Compound & Symmetry & Case & Functional & Result & experimental value \\
\hline
MgZn2S3 & P3m1 & - & PET-OMAD-S (machine-learned potential) & lowest optical phonon at the zone centre (negative if imaginary) 58.97 cm⁻¹; mean linear thermal expansion coefficient at 300 K 5.594 10⁻⁶/K; mean Grüneisen parameter at 300 K 0.623; heat capacity at constant pressure at 300 K 134.34 J/(mol K); entropy at 298.15 K 171.90 J/(mol K) & - \\
Co$_{2}$NiRhAl$_{4}$ & R-3m, rhombohedral & - & r²SCAN & energy above hull 13 meV/atom; cohesive energy 4.96 eV/atom; states at Fermi level 0.21 per eV per atom; unenhanced Sommerfeld coefficient 3.92 mJ/(mol K²); density 6.61 g/cm³ & - \\
NdBi$_{2}$O$_{4}$Br & P4/mmm, tetragonal & - & r²SCAN & isochoric heat capacity (50 K) 53.6 J/(mol K); isochoric heat capacity (100 K) 98.4 J/(mol K); isochoric heat capacity (200 K) 149.6 J/(mol K); isochoric heat capacity (298 K) 172.8 J/(mol K); isochoric heat capacity (600 K) 192.0 J/(mol K); isochoric heat capacity (1000 K) 196.8 J/(mol K) & - \\
Ba$_{5}$RhAg$_{2}$O & Cmc2$_{1}$, orthorhombic & - & r²SCAN & energy above hull 46 meV/atom; cohesive energy 3.45 eV/atom; states at Fermi level 0.49 per eV per atom; unenhanced Sommerfeld coefficient 10.35 mJ/(mol K²); density 5.21 g/cm³ & - \\
NiSe$_{2}$ (nickel diselenide) & P-3m1, trigonal & - & PBEsol+DMFT & electronic heat capacity coefficient γ 3.435 mJ/(mol K²) & NiSe2 (Pa-3): Sommerfeld coefficient = 8.49 mJ/(mol K²) (by heat capacity) \\
Ba$_{2}$SrAs$_{2}$ & P2$_{1}$/c, monoclinic & - & a learned potential, harmonic, at constant volume, without any electrons' part, on a structure that the potential relaxed and DFT didn't & harmonic heat capacity at 298 K by a learned potential 122.0 J/(mol K) & - \\
Ag$_{6}$GaSb & P4/mmm, tetragonal & - & r²SCAN & energy above hull 98 meV/atom; cohesive energy 2.79 eV/atom; states at Fermi level 0.29 per eV per atom; unenhanced Sommerfeld coefficient 5.44 mJ/(mol K²); density 9.59 g/cm³; formation energy with spin-orbit coupling 0.041 eV/atom & - \\
TiRhCoNi & Pmmm, orthorhombic & - & PBEsol+DMFT & electronic heat capacity coefficient γ 20.612 mJ/(mol K²) & - \\
RhPd4Zn5 & P4/mmm & - & PBEsol+DMFT & electronic heat capacity coefficient γ 6.60 mJ/(mol K²) & - \\
WNi8 & I4/mmm & - & r²SCAN & energy above hull 19 meV/atom; cohesive energy 5.04 eV/atom; states at Fermi level 1.01 per eV per atom; unenhanced Sommerfeld coefficient 21.51 mJ/(mol K²); density 11.01 g/cm³; formation energy with spin-orbit coupling -0.013 eV/atom & - \\
NbMoRuCo & F-43m, cubic & -2.4% uniaxial strain along [111] & PBEsol+DMFT & electronic heat capacity coefficient γ 17.716 mJ/(mol K²) & - \\
HfCo$_{2}$Ag & P4/mmm, tetragonal & on the lattice of HfCo2Cu & PBEsol+DMFT & electronic heat capacity coefficient γ 25.824 mJ/(mol K²) & - \\
ZrAuAl & P-6m2 & - & r²SCAN & energy above hull 8 meV/atom; cohesive energy 4.92 eV/atom; states at Fermi level 0.49 per eV per atom; unenhanced Sommerfeld coefficient 3.48 mJ/(mol K²); density 9.45 g/cm³; formation energy with spin-orbit coupling -0.713 eV/atom & - \\
BaBi$_{2}$CaHg & Cmc2$_{1}$, No. 36 & - & r2SCAN+rVV10 & energy above hull 0.0 meV/atom; cohesive energy 2.93 eV/atom; states at Fermi level 0.003 per eV per atom; unenhanced Sommerfeld coefficient 0.030 mJ/(mol K²); density 7.74 g/cm³; formation energy with spin-orbit coupling -0.880 eV/atom & - \\
FeAuSb$_{4}$ & P2/m, monoclinic & - & PBEsol+DMFT & electronic heat capacity coefficient γ 10.590 mJ/(mol K²) & - \\
BaCaCuGeSi$_{2}$ & Fmmm, orthorhombic & - & r²SCAN & energy above hull 52 meV/atom; cohesive energy 4.05 eV/atom; states at Fermi level 0.16 per eV per atom; unenhanced Sommerfeld coefficient 2.28 mJ/(mol K²); density 4.38 g/cm³ & - \\